{"formula": "C7H11NO5 (P-1, Z = 2, 295 K, diffraction)", "source": "experimental", "unit-cell volume": "434.3 Å³, or 9.05 Å³ per atom"}